According to r²SCAN, CaMgMo$_2$N$_4$ (No. 164) has a formation energy of -1.1 eV/atom.
According to SevenNet-l3i5 (machine-learned potential), HfSiO$_4$ (No. 216) (+2% biaxial strain in (001), no Poisson relaxation) has a lowest optical phonon at the zone centre (negative if imaginary) of 114.8 cm⁻¹.
At the r²SCAN level, NaBiHf$_2$O$_6$ (No. 99) shows a theoretical band gap of 3.3 eV.
According to r²SCAN, Hf$_3$Pb$_2$C$_2$ (No. 166) has a density of 12.15 g/cm³, a cohesive energy of 6.39 eV/atom and a states at Fermi level of 0.65 per eV per atom.
According to GGA-PBEsol, D019 Mg$_{0.75}$Cd$_{0.25}$ has a volume of 21 Å³/atom.
At the GGA-PBEsol level, rhombohedral CdTiO$_3$ shows a volume of 12 Å³/atom. In experiments on CdTiO3 (R-3), the volume is 11.85 Å³/atom (diffraction).
According to RPBE against the same mixture, LiH$_6$AsO$_6$ (No. 146) (compare: mixture) has an energy in RPBE above the mixture of its competing phases of 51 meV per atom.
At the HSE06@PBE level, N incorporated on the S sublattice (6-fold site) in Rb$_2$GeS$_3$ (No. 12) (with 5.56% nitrogen) shows a theoretical gap between filled and empty levels of 2.314 eV, a net spin moment of the cell of 1 μB and a largest spin moment on one atom of 0.292 μB.
According to GGA-PBE, ordered In$_{0.25}$Al$_{0.125}$Ga$_{0.625}$ (No. 69) has a lattice constant a of 6.180 Å, a lattice constant b of 8.285 Å and a lattice constant c of 12.97 Å.
According to the Bethe-Salpeter equation (on r²SCAN's bands), ordered Sn$_{0.5}$Ge$_{0.5}$F$_2$ (No. 4) has a total oscillator strength of the first bright exciton of 0.74 per nm³, a height of the lowest singlet exciton above the lowest triplet of 962.8 meV, a best-polarised oscillator strength of the first bright exciton of 2.2 per nm³, a binding energy of the lowest singlet exciton by the Bethe-Salpeter equation of 0.938 eV and a height of the first bright exciton above the lowest singlet of 0.000 meV.
According to DFT-LDA, Sn$_2$Si$_4$CGe$_5$ (No. 1) has a theoretical gap between filled and empty levels of 0.000 eV.
According to r²SCAN+rVV10, LiZnVS$_4$ (No. 82) has a formation energy of -0.9 eV/atom.
According to r²SCAN+rVV10, K$_2$AuP (No. 63) has a volume of 27 Å³/atom. Experimentally, it has a volume of 27.90 Å³/atom (diffraction).
At the GGA-PBE level, TaIr (No. 51) shows a volume of 16 Å³/atom.
According to r²SCAN+rVV10, ordered In$_{0.5}$Ga$_{0.5}$S (No. 11) has a theoretical least direct gap of 1.55 eV.
At the r²SCAN level, RhSbO$_4$ (No. 113) shows a formation energy of -1.3 eV/atom.
According to PBEsol, from the optical spectrum, CaScIr$_5$P$_2$ (No. 123) (wavelength: 450, thickness: 10) has a plasma energy of the free electrons of 4.04 eV.
At the GW (G₀W₀@PBE) level, hexagonal diamond Si (P63/mmc) (at 8 GPa) shows a theoretical smallest direct gap of 1.842 eV. Measurements on Si (phase not stated) at ambient pressure find a smallest direct gap of 3.4 eV (4.2 K, at Γ point).
At the GGA-PBE level, Ag$_2$BaSiTe$_4$ (No. 23) shows a formation energy of -0.5 eV/atom.
At the r²SCAN level, Li$_5$V$_3$O$_8$ (No. 22) shows a density of 3.91 g/cm³, an energy above competing phases of 52 meV/atom and a cohesive energy of 5.31 eV/atom.
At the GGA-PBEsol level, MgPdH (No. 198) shows a resistivity at 300 K of 20 μΩ cm.
According to rev-vdW-DF2, Hg$_3$SiF$_6$ (No. 12) has a volume of 17 Å³/atom.
According to PBEsol+DMFT at 600 K, paramagnetic, calcite-type TiBO$_3$ (No. 167) (double counting: following, kelvin: 600) has a paramagnet's gap by DMFT of 1.7 eV, a paramagnet's largest lasting local moment along one axis by DMFT of 1.0 μB and a largest instantaneous local moment along one axis by DMFT of 1.30 μB.
According to DFT-LDA, half-Heusler ScNiSb (F-43m) (remark: doubtful: the gap is so narrow that the bands may be inverted) has an electron effective mass of 0.80 m_e.
According to GGA-PBEsol, CaPtSi$_3$ (No. 107) has a mean linear thermal expansion at 300 K in the full quasi-harmonic approximation by PBEsol of 11.2 10⁻⁶/K and a share of the other modes' expansion at 300 K that stiffening modes cancel, by PBEsol of 0.0 %.
According to GGA-PBEsol, SrGa$_2$ (No. 191) has a volume of 25 Å³/atom.
According to rev-vdW-DF2, Sr$_2$IrN$_3$ (No. 71) has a volume of 16 Å³/atom.
At the r²SCAN+rVV10 level, LiNiO$_2$ (No. 12) (remark: the magnetic order is undecided) shows a magnetic moment of 0.2 μB/atom.
At the r²SCAN, from the optical spectrum level, CuBe$_2$ (No. 227) shows a plasma energy of the free electrons of 5.89 eV.
According to r²SCAN+U, V2O(PO4)2F2 (I4mm) has a magnetic moment of 0.0 μB/atom.
At the r²SCAN+rVV10 level, Rb$_2$GeBr$_6$ (No. 164) shows a density of 4.22 g/cm³, an energy above competing phases of 44 meV/atom and a cohesive energy of 2.84 eV/atom.
At the r²SCAN+U level, Cs2Co2O5 (R3m) shows a magnetic moment of 0.0 μB/atom.